First-principles data

We ran DFT (LDA) on ZnO (F-43m) and found that its average volume per atom is 11.2 Å^3/atom. When ZnO (P63mc) is measured, the volume is 11.90 Å³/atom (293 K, diffraction).
When Ti₃V₃Si₂B (P6̄2m, no. 189) is calculated with DFT-r2SCAN, the average volume per atom is 13.5 Å^3/atom.
When TiNb2Al (P4/mmm) is calculated with DFT-r2SCAN, the average volume per atom is 17.0 Å^3/atom.
We ran r2SCAN+D4 on C₃H₃S₂Br (Fmm2, no. 42) and found that its average volume per atom is 17.1 Å^3/atom.
When KSc₃Bi₂Te₂ (potassium scandium bismuth telluride) (R3̄m, no. 166) is calculated with DFT-PBEsol, the average volume per atom is 28.9 Å^3/atom.
We ran DFT-r2SCAN on LiBaCoH₆ (lithium barium cobalt hydride) (R3m, no. 160) and found that its average volume per atom is 11.7 Å^3/atom.
We ran DFT-PBE on AlAs (aluminum arsenide) and found that its average volume per atom is 23.6 Å^3/atom. When it is measured, the volume is 22.67 Å³/atom (diffraction).
When villiaumite (sodium fluoride) is calculated with r2SCAN+rVV10, the average volume per atom is 11.8 Å^3/atom. Experimentally, it has a volume of 12.49 Å³/atom (341 K, diffraction).
When W (tungsten) is calculated with DFT-r2SCAN, the average volume per atom is 15.9 Å^3/atom. In experiments on it, the volume is 15.85 Å³/atom (diffraction).
We ran r2SCAN+D4 on NbBr5 (P-1) and found that its average volume per atom is 31.8 Å^3/atom. Experiment gives NbBr5 (P-1) a volume of 30.28 Å³/atom (215 K, diffraction).
When Mo₃Ir intermetallic (Pm3̄n, no. 223) is calculated with CHGNet 0.3.0 (machine-learned potential), the average volume per atom is 15.5 Å^3/atom.
When LiTlGe (F-43m) is calculated with DFT-PBEsol, the average volume per atom is 22.1 Å^3/atom.
When CdTe (cadmium telluride) is calculated with bond-order (force field), the average volume per atom is 34.1 Å^3/atom. As measured, it has a volume of 34.01 Å³/atom (diffraction).
We ran r2SCAN+rVV10 on Ba2ZnCl6 (P21) and found that its average volume per atom is 29.4 Å^3/atom.
We ran DFT-PBEsol on LaY₃As₄ (lanthanum yttrium arsenide) (Pm3̄m, no. 221) and found that its average volume per atom is 25.0 Å^3/atom.
We ran r2SCAN+rVV10 on Hg₂SiTe₄ (I4̄, no. 82) and found that its average volume per atom is 32.0 Å^3/atom.